Q: What does r2SCAN+rVV10 give for monoclinic Y4Sb2TeSe (space group P2/m, no. 10)?
A: The elastic modulus c11 is 121 GPa, the elastic modulus c12 is 34.8 GPa, the elastic modulus c13 is 51.8 GPa, the elastic modulus c22 is 122 GPa, the elastic modulus c23 is 51.8 GPa and the elastic modulus c33 is 106 GPa.

Task: estimate the r²SCAN result for tetragonal PrPdIn5 (space group P4/mmm, no. 123).
Answer: K0 67 GPa

Q: What does HSE06 give for monoclinic Pb6S3SeTe2 (space group C2/m, no. 12) (shear strain of +1.8% between the [010] and [100] directions)?
A: The frequency of the lowest Γ-point optical mode (negative values denote imaginary frequencies) is -35.40 cm⁻¹.

Task: estimate the r2SCAN+rVV10 result for ZrTe (space group P4/nmm).
Answer: shear elastic modulus 38.0 GPa, Young's modulus 92.0 GPa, Poisson's ratio 0.21, crystallographic density Dx 7.19 g/cc, bulk modulus under hydrostatic loading 39.8 GPa and universal anisotropy index A^U 2.7

Task: estimate the HSE06+D3 result for triclinic Li4H16Sb3PC4O12 (space group P1, no. 1).
Answer: crystallographic density Dx 2.550 g/cc, mean NN distance 1.336 Å, lattice constant a 4.749 Å, lattice constant b 9.520 Å, c-axis length 9.866 Å and average of the 4 shortest interatomic distances from the Sb site 1.934 Å

Q: What does r²SCAN give for monoclinic Y5MgSe6 (space group C2/m, no. 12)?
A: The electric field gradient Vzz at Mg is -0.17 ×10²¹ V/m², the Mg quadrupolar asymmetry parameter ηQ is 0.07, the magnitude of the Mg quadrupole coupling constant is 0.841 MHz and the highest pure quadrupole resonance frequency of magnesium is 0.252 MHz.

Q: What does r2SCAN+rVV10 give for monoclinic C5H5Cl2Ru (space group C2/c, no. 15)?
A: The electron effective mass at 5° from [101] is 10 m0 and the electron m* (∥ b) is 18 m0.

Q: What does r²SCAN give for Na2CaPd2O6 (space group C2/m)?
A: The hull distance is 44 meV/atom, the cohesive energy per atom is 4.09 eV/atom and the crystallographic density Dx is 4.74 g/cc.

Task: estimate the r²SCAN result for orthorhombic CaO2 (space group Pna2_1, no. 33) (remark: The zero-point shift is larger than 1.5 eV, far beyond any that we have tested, so it's doubtful).
Answer: mh* (Fröhlich model) 7.5 m0 and Fröhlich-model mass m* of conduction electrons 2.9 m0

Q: What does strained cells' stresses (r2SCAN) give for orthorhombic SrNb2O4 (space group Pbcm, no. 57)?
A: The longitudinal elastic stiffness given to AMSET is 268 GPa.

Task: estimate the vdW-DF2 result for In at the Ge position (6-fold site) in monoclinic SrGe2O5 (space group C2/c, no. 15) (substituted fraction x = 1/8) (remark: doubtful: it includes the strain energy of another functional's geometry).
Answer: energy of substitution 1.15 eV

Q: What does PET-OMAD-S (machine-learned potential) give for cubic MgHfIrTl (space group F-43m, no. 216) (remark: without LO-TO splitting)?
A: The highest Γ-point phonon frequency is 271 cm⁻¹.

Experimentally, unstrained Co (P63/mmc) has an ordered moment of 1.71 μB (powder, for Co).
Task: estimate the mBEEF result for alpha-Co (space group P6_3/mmc, no. 194) (under uniaxial strain of -1% in the [1-100] direction) (remark: doubtful: this method may have relaxed the cell to another structure than the given one).
Answer: density of states within about 0.2 eV of the Fermi energy 0.922 states/eV per atom, ⟨vF⟩ 4.697 10⁵ m/s, DOS spin polarization near EF -69.76 %, maximum site-projected spin moment 1.975 μB, strain-induced change in total energy -72.86 meV/atom and uniaxial stress (tension positive) 16.03 GPa

Task: estimate the r2SCANh result for triclinic TiTa2O4N2 (space group P-1, no. 2).
Answer: formation energy per atom -2.56 eV/atom

Q: What does r2SCAN+rVV10 give for a film of InSb(100) on InGaSb2(001) [zincblende (100)], coincidence cell 4?
A: The closest approach of atoms across the junction is 2.67 Å.

Q: What does r²SCAN give for tetragonal Ca2YIn3 (space group P4/mmm, no. 123)?
A: The real dielectric function ε1(633 nm) is -2.8 and the optical dielectric constant (imaginary part, 633 nm) is 23.

Task: estimate the r²SCAN result for tetragonal TiGeO4 (space group I-4, no. 82).
Answer: second-order elastic constant C33 42.96 GPa, second-order elastic constant C44 4.09 GPa, Poisson's ratio (Voigt–Reuss–Hill average) 0.144, polycrystalline longitudinal sound velocity 3.097 km s⁻¹, polycrystalline transverse sound velocity 1.998 km s⁻¹ and Debye temperature ΘD from the average sound velocity 238.5 K

Task: estimate the r²SCAN result for rhombohedral Sc2InS (space group R3m, no. 160).
Answer: resistivity ρa at T = 300 K 27 μΩ·cm and resistivity ρc at T = 300 K 59 μΩ·cm

Q: What does r2SCAN+rVV10 give for a random alloy of W0.641Te0.359S2 (space group R3m) (remark: The cell didn't keep the structure that is given, since its atoms moved up to 0.9 Å from their sites, so its values are those of a distorted form)?
A: The mixing energy is 126.9 meV/atom, the interaction parameter of mixing Ω_mix is 1.655 eV per shared site, the crystallographic density Dx is 6.02 g/cc and the relative excess volume V^E/V_Vegard is 4.0 %.

Task: estimate the r²SCAN result for orthorhombic La3AlO6 (space group Cmc2_1, no. 36).
Answer: electric field gradient Vzz at Al -1.22 ×10²¹ V/m², Al quadrupolar asymmetry parameter ηQ 0.65, magnitude of the Al quadrupole coupling constant 4.31 MHz and highest pure quadrupole resonance frequency of aluminum 1.21 MHz

Q: What does r2SCAN+rVV10 give for a film of SnF3(111) on KPrO2(0001)?
A: The work per unit area to separate the interface into two free surfaces is 1.52 J m⁻², the d_min (film–substrate) is 2.16 Å and the interfacial dipole is 3.93 eV.

Q: What does r²SCAN give for Sc2MgRh4In (space group P4/mmm)?
A: The phonon cutoff energy is 40 meV.

Task: estimate the r2SCAN+rVV10 result for rhombohedral AgTa4Te8 (space group R-3m, no. 166).
Answer: mean Bader effective charge QB of Ag 0.22 e, mean Bader effective charge QB of Ta 1.29 e and mean Bader effective charge QB of Te -0.67 e

Task: estimate the r2SCAN+U result for the (001) surface of SrCo(AsO4)(OH) (space group P212121) (ending in CoH over 3 O).
Answer: directionally averaged tensile surface stress 1.0 N/m

Q: What does r2SCAN+rVV10 give for Rb3NdTm2Te6 (space group C2/m)?
A: The conduction-band density-of-states effective mass is 1.4 m0, the Nc at 300 K is 4e+19 per cm³, the energy offset of the second conduction band from the first is 0.19 eV, the effective mass (holes) is 0.53 m0, the effective hole mass for density of states calculations is 1.0 m0 and the effective DOS Nv (T = 300 K) is 2.6e+19 per cm³.

Q: What does EAM (force field) give for tetragonal WPtNi2 (space group I-4m2, no. 119)?
A: The frequency of the lowest Γ-point optical mode (negative values denote imaginary frequencies) is 117.6 cm⁻¹.

Q: What does r²SCAN give for tetragonal ScNi2Sn3 (space group I4/mmm, no. 139)?
A: The plasma frequency is 4.22 eV, the vF,rms is 5.32 ×10⁵ m/s, the ρ0λ product is 15.6 ×10⁻¹⁶ Ω m², the lowest Drude plasma frequency is 3.08 eV, the maximum Drude plasma frequency is 4.69 eV and the figure of merit ρλ along the optimal transport axis is 12.8 ×10⁻¹⁶ Ω m².

Q: What does r²SCAN give for tetragonal CdAg (space group P4/nmm, no. 129) (in the AuAg lattice)?
A: The product of resistivity and electron mean free path in the ab plane is 8.453 10⁻¹⁶ Ω m² and the ρλ along the c-axis is 9.341 10⁻¹⁶ Ω m².

Q: What does r2SCAN shifted to the HSE06 gap give for tetragonal Bi2ScO4Cl (space group P4/mmm, no. 123)?
A: The ordinary refractive index at 589 nm is 2.37 and the nc(589 nm) is 2.33.

Task: estimate the r²SCAN result for Na2Mn2S3 (space group C2/c).
Answer: Pugh's ratio B/G 2.07, speed of longitudinal sound waves 4.78 km s⁻¹, vt 2.59 km s⁻¹, mean acoustic wave velocity 2.89 km s⁻¹, Debye temperature 311 K and theoretical minimum κL 0.73 W/mK

Task: estimate the r²SCAN result for monoclinic Be2Si2AsP3 (space group C2, no. 5).
Answer: atomic volume 17.2 Å³/atom

Q: What does r²SCAN give for orthorhombic Pd2InBi (space group Pbcm, no. 57)?
A: The resistivity × MFP, worst axis is 18.1 ×10⁻¹⁶ Ω m².